Simulation summary

crystal  space group  case  measured  method  remark  result
InGaAl₈As₄P₆  Pm, no. 6  -  -  OFR2  doubtful: it includes the strain energy of another functional's geometry  formation energy -0.55 eV per atom
Sn₄SSe₃  Pmmm, no. 47  -  Sn4SSe3 (alloy, Pnma): band gap = 0.94 eV (300 K)  DFT-r2SCAN  -  calculated band gap 0.00 eV
Cu₂NiSbS₄  I4̄2m, no. 121  121Sb Mössbauer spectrum  -  DFT-r2SCAN  -  isomer shift against InSb (Sb) -3.34 mm/s; quadrupole coupling (Sb) 0.87 mm/s; field gradient Vzz (Sb) -1.98 ×10²¹ V/m²; field gradient's asymmetry (Sb) 0.12
MnGa₂Br₄Cl₄  C2/m, no. 12  -  -  DFT-HSE06  -  calculated band gap 4.47 eV
SrCaSn  Pnma, no. 62  -  -  DFT-r2SCAN  -  elastic constant (C11) 53.1 GPa; elastic constant (C12) 18.4 GPa; elastic constant (C13) 15.2 GPa; elastic constant (C22) 62.8 GPa; elastic constant (C23) 26.9 GPa; elastic constant (C33) 55.9 GPa
C15H9BrCrO3  P-1  -  -  r2SCAN+rVV10  -  electron density of states mass 3.5 m_e; effective density of conduction states at 300 K 1.6e+20 per cm³; distance to the next conduction band 0.08 eV; hole density of states mass 19 m_e; effective density of valence states at 300 K 2e+21 per cm³; distance to the next valence band 0.00 eV
K2CaP4O12  I-4  -  -  r2SCAN shifted to the HSE06 gap  -  onset of direct absorption at 1 per μm 8.44 eV; calculated onset above band gap 0.72 eV; onset of direct absorption at 10 per μm 9.39 eV; direct absorption at 589 nm 0.00 per μm; efficiency of an ideal solar cell 0.5 μm thick by direct absorption 0.0 %
NiSnSb  Pmn21  (110) surface, 8.7 Å film  -  r2SCAN+rVV10  -  calculated band gap 0.00 eV
Ba₃Ti₃O₈  C2/m, no. 12  -  -  DFT-r2SCAN  -  volume 14.0 Å³ per atom
TiNi₂Ga/ZnO (101̄0)  -  -  -  r2SCAN with HSE06 band edges  this method failed its lab check  electron barrier -0.22 eV; hole barrier 2.72 eV
TaNiS₅  Cmcm, no. 63  -  -  r2SCAN+rVV10  -  states at the Fermi level per eV per atom of its element (Ni 3d) 0.14; states at the Fermi level per eV per atom of its element (Ta 5d) 0.046; states at the Fermi level per eV per atom of its element (S 3p) 0.25
PtIn₁₀S₁₀  Pbam, no. 55  -  -  r2SCAN+rVV10  -  calculated least direct gap with spin-orbit coupling 0.14 eV
Ba₂AlIr₃O₁₂  R3̄m, no. 166  -  -  DFT-r2SCAN  -  states at the Fermi level 0.11 per eV per atom
Li8AmO6  R-3  -  -  DFT-r2SCAN  -  electron density of states mass 22 m_e; effective density of conduction states at 300 K 2.6e+21 per cm³; distance to the next conduction band of its spin 0.00 eV; distance to the conduction bottom of the other spin 1.81 eV; hole mass 3.2 m_e; hole density of states mass 3.5 m_e
YNiGa2Al2  Cmcm  -  -  DFT-r2SCAN  -  shear modulus 59.5 GPa; Young's modulus 148 GPa; Poisson ratio 0.24; density 5.56 g/cm³; hydrostatic bulk modulus 96.2 GPa; universal anisotropy index 0.35
GaSb  -  -  shear modulus = 34.2 GPa (isotropic average of measured elastic constants), Young's modulus = 76 GPa (sphalerite), Poisson's ratio = 0.3 (sphalerite), C11 = 88.4 GPa (at 298 K, from ultrasonic wave velocities), C12 = 40.33 GPa (cubic, single crystal, 298 K)  vdW-DF2  -  isotropic shear modulus 22.8 GPa; isotropic Young's modulus 55.3 GPa; isotropic Poisson's ratio 0.216; elastic constant C11 54.1 GPa; elastic constant C12 21.7 GPa; elastic constant C13 21.7 GPa